Computed values

Q: What does r2SCAN + SOC give for VFe2Pd6 (C2/m)?
A: The magnetic anisotropy field H<sub>K</sub> is 1.9 T, the dimensionless magnetic hardness (κ) is 1.42, the theoretical (BH)_max is 45 kJ/m³ and the magnetization due to electron spin is 0.48 T.

Q: What does EV93 give for tetragonal ScHfBi (P4/nmm)?
A: The DOS within ~0.4 eV of E<sub>F</sub> is 0.812 states/eV per atom.

As measured, LaFeO3 (Pnma) has an ordered moment of 3.77 μB (powder, for Fe, time-of-flight neutron diffraction).
Q: What does vdW-DF2 give for rhombohedral lanthanum ferrite?
A: The DOS within ~0.2 eV of E<sub>F</sub> is 0.666 states/eV per atom, the DOS spin polarization near E<sub>F</sub> is -67.05 % and the largest atomic spin magnetic moment is 2.732 μ_B.

Q: What does r²SCAN give for monoclinic Ca<sub>3</sub>In<sub>3</sub>Al (C2/m)?
A: The formation energy from the elements is -0.50 eV per atom.

Q: What does r²SCAN give for NaCaGeO3(OH) (P21)?
A: The K<sub>0</sub> is 82 GPa.

Q: What does r²SCAN give for Si<sub>59</sub>C<sub>33</sub>H<sub>8</sub> glass (mass density 2.323 g cm⁻³) (remark: a learned potential made the glass)?
A: The static relative permittivity ε<sub>r</sub> is 13.129.

Q: What does r²SCAN give for tetragonal ErMo<sub>2</sub>Al<sub>4</sub>(101) (I4/mmm)?
A: The surface energy σ is 1.95 J m⁻².

Task: estimate the r2SCAN+rVV10 with HSE06 band edges result for the single-layer phosphorene/TaSe<sub>2</sub> interface (remark: this method failed a lab check: a barrier's change between two contacts, against spectra).
Answer: E<sub>c</sub> − E<sub>F</sub> at the interface 1.30 eV and E<sub>F</sub> − E<sub>v</sub> at the interface 0.216 eV

Q: What does HSE12s give for monoclinic Pd<sub>6</sub>CuGa<sub>5</sub>(001) (P2/m) (6.1 Å slab)?
A: The calculated bandgap is 0.00 eV.

Task: estimate the r²SCAN result for cubic indium (In) (Pm-3n).
Answer: DOS within ~0.2 eV of E<sub>F</sub> 0.502 states/eV per atom

Task: estimate the r2SCAN+U and HSE06 result for triclinic NiW<sub>3</sub>(PO<sub>4</sub>)<sub>6</sub> (P1) (remark: signs depend on the cell's orientation).
Answer: piezoelectric constant d11 -0.3 pC/N, piezoelectric constant d12 0.6 pC/N, piezoelectric constant d13 0.2 pC/N, piezoelectric constant d14 -3.1 pC/N, piezoelectric constant d15 1.2 pC/N and piezoelectric constant d16 1.2 pC/N

Task: estimate the r²SCAN result for tetragonal Sc<sub>2</sub>RuC<sub>2</sub> (P4/mbm).
Answer: ⟨q<sub>Bader</sub>⟩(Sc) 1.57 e, ⟨q<sub>Bader</sub>⟩(Ru) -0.48 e and ⟨q<sub>Bader</sub>⟩(C) -1.33 e

Task: estimate the r2SCAN with HSE06 band edges result for Eu on Pb's site in Pb2B2O5 (P1) (site 1a at 0.66 0.47 0.66).
Answer: zero-phonon line for electron capture in charge state +1 1.99 eV, Franck–Condon relaxation energy on electron trapping by the +1 charge state 0.54 eV, mean phonon energy E<sub>ph</sub> for capture of an electron by the +1 charge state 56 meV, classical activation energy for non-radiative electron capture by a centre of charge +1 0.98 eV, luminescence band maximum for radiative capture of an electron by the defect with charge +1 1.45 eV and PL FWHM (300 K, electron capture, initial charge +1) 0.46 eV

Task: estimate the r2SCAN+rVV10 with HSE06 band edges result for C49 ZrSi<sub>2</sub>(001) on an emplectite BiCuS<sub>2</sub>(100) substrate (remark: this method failed a lab check: a barrier's change between two metals on one substrate).
Answer: E<sub>F</sub> − E<sub>v</sub> at the interface 0.72 eV

Task: estimate the r2SCAN + SOC result for C14 NbCo<sub>2</sub> (P6<sub>3</sub>/mmc).
Answer: anisotropy constant K 3.06 MJ/m³, magnetic anisotropy ΔE 0.38 meV per magnetic atom, magnetic anisotropy field H<sub>K</sub> 6.8 T, dimensionless magnetic hardness (κ) 1.73, theoretical (BH)_max 256 kJ/m³ and magnetization due to electron spin 1.14 T

Q: What does r2SCAN+rVV10 give for hexagonal americium triiodide (for T = 300 K)?
A: The lattice thermal conductivity (κ<sub>l</sub>) along [100] is 0.35 W/m-K, the κ<sub>lat</sub> (b axis) is 0.35 W/m-K and the κ<sub>L</sub> along c is 0.23 W/m-K.

Q: What does HSE06 + SOC give for electrons in W3Te2Se4 (P-6m2)?
A: The 900 K Seebeck coefficient when doped to 1e+18 carriers per cubic centimeter is -441 uV/K, the 900 K Seebeck coefficient when doped to 1e+19 carriers per cubic centimeter is -446 uV/K, the 900 K Seebeck coefficient when doped to 1e+20 carriers per cubic centimeter is -259 uV/K and the 900 K Seebeck coefficient when doped to 1e+21 carriers per cubic centimeter is -103 uV/K.

Task: estimate the r²SCAN result for monoclinic BaCu<sub>2</sub>Zn<sub>2</sub> (C2/c).
Answer: Ba 5d partial density of states at the Fermi level per eV per Ba atom 0.86, Cu 3d partial density of states at the Fermi level per eV per Cu atom 0.076 and Zn 3d partial density of states at the Fermi level per eV per Zn atom 0.008

Task: estimate the r²SCAN result for hexagonal BaAlSi (P6<sub>3</sub>/mmc).
Answer: ε<sub>2</sub> at 0.5 eV excluding the intraband (Drude) term 0.68, ε<sub>2</sub> at 0.75 eV excluding the intraband (Drude) term 2.1, ε<sub>2</sub> at 1 eV excluding the intraband (Drude) term 14, ε<sub>2</sub> at 1.25 eV excluding the intraband (Drude) term 11, ε<sub>2</sub> at 1.5 eV excluding the intraband (Drude) term 5.4 and ε<sub>2</sub> at 2 eV excluding the intraband (Drude) term 10

Task: estimate the HSE06 result for NaAgIn2O4 (P63/mmc).
Answer: calculated bandgap 2.11 eV

Experiment gives GdOF (phase not stated) a refractive index of 1.8 (at 589 nm).
Task: estimate the r2SCAN shifted to the HSE06 gap result for tetragonal gadolinium oxyfluoride (GdOF) (P4/nmm).
Answer: n<sub>∞</sub> 1.79, ion-clamped dielectric constant 3.20, refractive index at a wavelength of 589 nm 1.81, birefringence in the long-wavelength limit 0.055, birefringence Δn at 589 nm 0.059 and reciprocal dispersive power 62

Q: What does r2SCAN with HSE06 band edges give for Sm on Mg's site in Mg2Al4Si5O18 (Cccm) (remark: 4f levels left out)?
A: The charge-state transition level (+/0) referenced to the VBM is 5.56 eV and the charge-state transition level (+/0) under the CBM is 1.16 eV.

Task: estimate the r2SCAN+rVV10 result for monoclinic La<sub>6</sub>Bi<sub>2</sub>Te<sub>3</sub>S (C2/m).
Answer: La 5d partial density of states at the Fermi level per eV per La atom 0.48, La 4f partial density of states at the Fermi level per eV per La atom 0.098, Bi 6s partial density of states at the Fermi level per eV per Bi atom 0.002, Bi 6p partial density of states at the Fermi level per eV per Bi atom 0.058, Te 5s partial density of states at the Fermi level per eV per Te atom 0.003 and Te 5p partial density of states at the Fermi level per eV per Te atom 0.043

Q: What does r2SCAN+rVV10 give for monoclinic Tl<sub>3</sub>SbBr<sub>6</sub> (P2<sub>1</sub>/c)?
A: The nearest-neighbour Sb–Br distance is 2.80 Å and the nearest-neighbour Tl–Br distance is 3.20 Å.

Task: estimate the MS-B86bl result for tetragonal Pb<sub>3</sub>Sn<sub>2</sub>SeTe<sub>4</sub> (I4mm).
Answer: calculated bandgap 0.34 eV

Task: estimate the LDA result for a neutral N vacancy in ScTiSnN (P63mc) (32-atom cell).
Answer: DOS within ~0.4 eV of E<sub>F</sub> 0.564 states/eV per atom

Q: What does HSE06 give for Pb2ScBiO6 (R-3) (+0.75% uniaxial strain along [0001])?
A: The calculated bandgap is 2.81 eV.

Q: What does r²SCAN give for orthorhombic AgScS<sub>2</sub>(010) (Pnma) (remark: perhaps lowered by a distortion)?
A: The surface energy σ is 0.57 J m⁻².

Q: What does r²SCAN give for amorphous SiAlON (37.2 at.% Si, 4.6 at.% Al, 11.6 at.% O and 46.5 at.% N) (remark: a learned potential made the glass)?
A: The static relative permittivity ε<sub>r</sub> is 7.59.

Q: What does r2SCAN+rVV10 give for orthorhombic CoSiTe (Pbca)?
A: The net magnetization is 0.00 μ_B/atom.

Task: estimate the BLYP+D3 result for rhombohedral In<sub>4</sub>Al<sub>3</sub>P<sub>5</sub>As<sub>2</sub> (R3m) (under uniaxial strain of +1% in the [11-20] direction).
Answer: calculated min. direct gap 1.010 eV

Q: What does r2SCAN+rVV10 give for triclinic CdOI<sub>2</sub> (P-1)?
A: The formation energy from the elements is -0.68 eV per atom.